Calculated properties

When magnesium fluoride (MgF2) (P3121) is calculated with r2SCAN, the lattice parameter a is 5.865 Å and the length of lattice vector c is 6.471 Å.
We ran PBEsol on germanium-I (at 4 gigapascals) and found that its lattice parameter a is 5.573 Å, its D_calc is 5.573 g/cm3, its average distance from each atom to its closest neighbor is 2.413 Å, its minimum distance from Ge to its nearest neighbors is 2.413 Å, its maximum distance from Ge to its first-shell neighbors is 2.413 Å and its dilatation ΔV/V is -5.094 %. Experiment gives Ge (Fd-3m) at ambient pressure a density of 5.327 g/cm³ (298 K, given as specific gravity). Experiment gives Ge (diamond, Fd-3m) at ambient pressure a = 5.657 Å (300 K).
We ran PBE on wurtzite cadmium selenide ((0001) biaxial strain, ε = +1.2%) and found that its lattice parameter a is 4.440 Å, its length of lattice vector c is 7.089 Å, its D_calc is 5.252 g/cm3, its average distance from each atom to its closest neighbor is 2.695 Å, its minimum distance from Cd to its nearest neighbors is 2.695 Å and its maximum distance from Cd to its first-shell neighbors is 2.700 Å. In experiments on unstrained CdSe (P63mc), the density is 5.74 g/cm³ (300 K). In experiments on unstrained CdSe (wurtzite, P63mc), a = 4.309 Å (table headed low temperature).
When B1 potassium iodide is calculated with PBEsol, the lattice parameter a is 7.015 Å, the D_calc is 3.195 g/cm3 and the average distance from each atom to its closest neighbor is 3.507 Å. In the lab, KI (Fm-3m) shows a = 7.07 Å (298 K) and a density of 3.127 g/cm³ (single crystal).
We ran PBEsol on AgAuO (Cmme) and found that its lattice parameter a is 6.357 Å, its b is 7.607 Å and its length of lattice vector c is 4.245 Å.
When beta-gallium selenide is calculated with r2SCAN+D3(BJ), the lattice parameter a is 3.753 Å, the length of lattice vector c is 16.06 Å, the D_calc is 5.040 g/cm3, the average distance from each atom to its closest neighbor is 2.443 Å and the avg. interlayer spacing is 8.030 Å. As measured, it has a = 3.755, c = 15.94 Å (hexagonal) and a density of 5.03 g/cm³ (hexagonal).
When MnZnTe2 (P-4m2) ((001) biaxial strain, ε = +0.75%) is calculated with PBEsol, the lattice parameter a is 4.317 Å, the length of lattice vector c is 6.134 Å, the D_calc is 5.455 g/cm3, the average distance from each atom to its closest neighbor is 2.643 Å, the minimum distance from Te to its nearest neighbors is 2.639 Å and the maximum distance from Te to its first-shell neighbors is 2.657 Å.
When Mg2ZnO3 (P-3m1) is calculated with LDA, the lattice parameter a is 2.963 Å, the length of lattice vector c is 7.223 Å, the D_calc is 4.899 g/cm3, the average distance from each atom to its closest neighbor is 2.083 Å and the minimum atomic pair distance r_min is 2.073 Å.
When BeAgGaS3 (P-1) is calculated with LDA, the lattice parameter a is 6.444 Å, the b is 6.458 Å, the length of lattice vector c is 7.187 Å, the D_calc is 4.155 g/cm3, the average distance from each atom to its closest neighbor is 2.156 Å and the minimum atomic pair distance r_min is 2.028 Å.
When Sb_Hf in 1T-hafnium disulfide (P-3m1) (site fraction 1/9) is calculated with PBE+D3(BJ), the lattice parameter a is 3.626 Å, the length of lattice vector c is 5.758 Å, the mean distance between the dopant and its 6 nearest neighbours is 2.598 Å and the ΔV_atom/V_atom is 0.897 %.
We ran PBE on CdZnO2 (P4/mmm) and found that its lattice parameter a is 3.255 Å, its length of lattice vector c is 4.586 Å, its D_calc is 7.168 g/cm3 and its average distance from each atom to its closest neighbor is 2.293 Å.
We ran PBEsol on H-phase Ti2AlN ((0001) biaxial strain, ε = -0.5%) and found that its lattice parameter a is 2.950 Å, its length of lattice vector c is 13.57 Å, its D_calc is 4.441 g/cm3, its average distance from each atom to its closest neighbor is 2.246 Å, its minimum distance from Ti to its nearest neighbors is 2.058 Å and its maximum distance from Ti to its first-shell neighbors is 2.058 Å. Experimentally, unstrained Ti2AlN (P63/mmc) has a = 2.989, c = 13.614 Å (powder) and a density of 4.31 g/cm³ (ceramic).
We ran PBE on α-Ti3C2Si ((0001) biaxial strain, ε = +3%) and found that its lattice parameter a is 3.165 Å, its length of lattice vector c is 17.45 Å, its D_calc is 4.294 g/cm3, its average distance from each atom to its closest neighbor is 2.238 Å, its minimum distance from Ti to its nearest neighbors is 2.121 Å and its maximum distance from Ti to its first-shell neighbors is 2.225 Å. In experiments on unstrained Ti3C2Si (P63/mmc), a = 3.067 Å and the density is 4.5 g/cm³ (polycrystal, 298 K).
We ran PBEsol on ScInN2 (R3m) ((0001) biaxial strain, ε = +1.6%) and found that its lattice parameter a is 3.543 Å, its length of lattice vector c is 16.66 Å, its D_calc is 5.165 g/cm3, its average distance from each atom to its closest neighbor is 2.111 Å, its minimum distance from N to its nearest neighbors is 2.073 Å and its maximum distance from N to its first-shell neighbors is 2.174 Å.
When hcp scandium (P63/mmc) is calculated with PBEsol, the lattice parameter a is 3.278 Å, the length of lattice vector c is 5.080 Å, the D_calc is 3.158 g/cm3 and the average distance from each atom to its closest neighbor is 3.168 Å. As measured, it has a = 3.31 Å (hexagonal) and a density of 2.99 g/cm³ (α, 293 K).
We ran r2SCAN on dibarium nitride (Ba2N) (R-3m) (at 1 gigapascals) and found that its lattice parameter a is 3.963 Å, its length of lattice vector c is 22.48 Å, its D_calc is 4.703 g/cm3, its average distance from each atom to its closest neighbor is 2.730 Å, its minimum distance from N to its nearest neighbors is 2.730 Å and its maximum distance from N to its first-shell neighbors is 2.730 Å. When Ba2N (R-3m) at ambient pressure is measured, a = 4.029, c = 22.425 Å (293 K, diffraction).
When fcc copper (at 1.5 gigapascals) is calculated with PBEsol, the lattice parameter a is 3.558 Å, the D_calc is 9.373 g/cm3, the average distance from each atom to its closest neighbor is 2.516 Å, the minimum distance from Cu to its nearest neighbors is 2.516 Å, the maximum distance from Cu to its first-shell neighbors is 2.516 Å and the dilatation ΔV/V is -0.884 %. Measurements on Cu (Fm-3m) at ambient pressure find a = 3.62 Å (293 K) and a density of 8.9 g/cm³ (300 K).
When IrAl2 (P4/mmm) is calculated with PBEsol, the lattice parameter a is 4.252 Å, the length of lattice vector c is 2.795 Å, the D_calc is 8.089 g/cm3 and the average distance from each atom to its closest neighbor is 2.544 Å.
We ran PBEsol on zinc-blende BP (F-43m) (-1% uniaxial strain along [111]) and found that its lattice parameter a is 4.508 Å, its D_calc is 3.029 g/cm3, its average distance from each atom to its closest neighbor is 1.943 Å, its minimum distance from P to its nearest neighbors is 1.943 Å, its maximum distance from P to its first-shell neighbors is 1.955 Å and its strain averaged over the two transverse directions is 0.099 %. Experimentally, unstrained BP (F-43m) has a = 4.538 Å. Experimentally, unstrained BP (sphalerite, F-43m) has a density of 2.97 g/cm³ (theoretical (X-ray) density).
We ran PBEsol on GaAl3N4 (P-4m2) (uniaxially strained by +1% along [001]) and found that its lattice parameter a is 3.109 Å, its length of lattice vector c is 8.883 Å, its D_calc is 3.998 g/cm3, its average distance from each atom to its closest neighbor is 1.903 Å, its minimum distance from Al to its nearest neighbors is 1.894 Å and its maximum distance from Al to its first-shell neighbors is 1.902 Å.
We ran PBEsol on γ-copper(I) bromide and found that its lattice parameter a is 5.589 Å, its D_calc is 5.458 g/cm3, its average distance from each atom to its closest neighbor is 2.420 Å and its avg. distance from Br to its 4 NNs is 2.420 Å. As measured, it has a = 5.691 Å (sphalerite, 298 K) and a density of 5.26 g/cm³ (γ, X-ray density).
When CaPd2Ge2 (I4/mmm) is calculated with r2SCAN, the lattice parameter a is 4.289 Å, the length of lattice vector c is 10.20 Å, the D_calc is 7.049 g/cm3 and the average distance from each atom to its closest neighbor is 2.660 Å. As measured, it has a = 4.322, c = 9.967 Å (ThCr2Si2-type tetragonal, 300 K, powder XRD).
When D022 VAl3 (I4/mmm) is calculated with PBEsol, the lattice parameter a is 3.746 Å, the length of lattice vector c is 8.260 Å, the D_calc is 3.779 g/cm3, the average distance from each atom to its closest neighbor is 2.649 Å and the minimum atomic pair distance r_min is 2.649 Å. In experiments on it, a = 3.78, c = 8.33 Å (D0_22).
When Bi_Te (site 2 of 4) in TiPtSe2Te2 (P3m1) (8.33% Bi substitution) is calculated with PBE+D3(BJ), the lattice parameter a is 3.778 Å, the mean distance between the dopant and its 3 nearest neighbours is 2.737 Å and the ΔV_atom/V_atom is 0.171 %.
When hexagonal lanthanum oxide (at 2 gigapascals) is calculated with PBEsol, the lattice parameter a is 3.899 Å, the length of lattice vector c is 5.981 Å, the D_calc is 6.873 g/cm3, the average distance from each atom to its closest neighbor is 2.411 Å, the minimum distance from La to its nearest neighbors is 2.343 Å and the maximum distance from La to its first-shell neighbors is 2.683 Å. Experimentally, La2O3 (hexagonal, P-3m1) at ambient pressure has a = 3.94, c = 6.13 Å and a density of 6.51 g/cm³ (X-ray).
We ran PBE+U on Sr3CaNi2O6 (Cm) and found that its lattice parameter a is 13.20 Å, its b is 3.876 Å, its length of lattice vector c is 7.002 Å and its ∠(a, c) of the conventional cell is 105.4 degrees.
We ran PBEsol on MgHgS2 (P-4m2) (uniaxially strained by -1% along [001]) and found that its lattice parameter a is 4.129 Å, its length of lattice vector c is 5.595 Å, its D_calc is 5.032 g/cm3, its average distance from each atom to its closest neighbor is 2.470 Å, its minimum distance from S to its nearest neighbors is 2.446 Å and its maximum distance from S to its first-shell neighbors is 2.543 Å.
We ran PBEsol on Pt2In3Al (Cmmm) and found that its lattice parameter a is 8.857 Å, its b is 12.54 Å, its length of lattice vector c is 4.426 Å, its D_calc is 10.29 g/cm3, its average distance from each atom to its closest neighbor is 2.648 Å and its minimum atomic pair distance r_min is 2.567 Å.
When orthorhombic platinum silicide (Pnma) is calculated with PBE, the lattice parameter a is 5.656 Å, the b is 3.629 Å, the length of lattice vector c is 5.994 Å, the D_calc is 12.05 g/cm3, the average distance from each atom to its closest neighbor is 2.438 Å and the minimum atomic pair distance r_min is 2.438 Å. As measured, PtSi (Pnma) has a = 5.61, b = 3.6, c = 5.95 Å (powder, X-ray diffraction, on the paper's own axes) and a density of 12.4 g/cm³ (MnP type).
When SiGe (P-3m1) ((0001) biaxial strain, ε = +2%) is calculated with r2SCAN, the lattice parameter a is 3.985 Å, the length of lattice vector c is 6.427 Å, the D_calc is 3.784 g/cm3, the average distance from each atom to its closest neighbor is 2.418 Å, the minimum distance from Si to its nearest neighbors is 2.415 Å and the maximum distance from Si to its first-shell neighbors is 2.420 Å.
We ran PBEsol on Al (Fm-3m) and found that its lattice parameter a is 4.015 Å, its D_calc is 2.768 g/cm3 and its average distance from each atom to its closest neighbor is 2.839 Å. When it is measured, a = 4.05 Å and the density is 2.7 g/cm³ (cubic, 293 K).
We ran PBE on InGa2P2Sb (P3m1) and found that its lattice parameter a is 4.129 Å and its length of lattice vector c is 10.42 Å.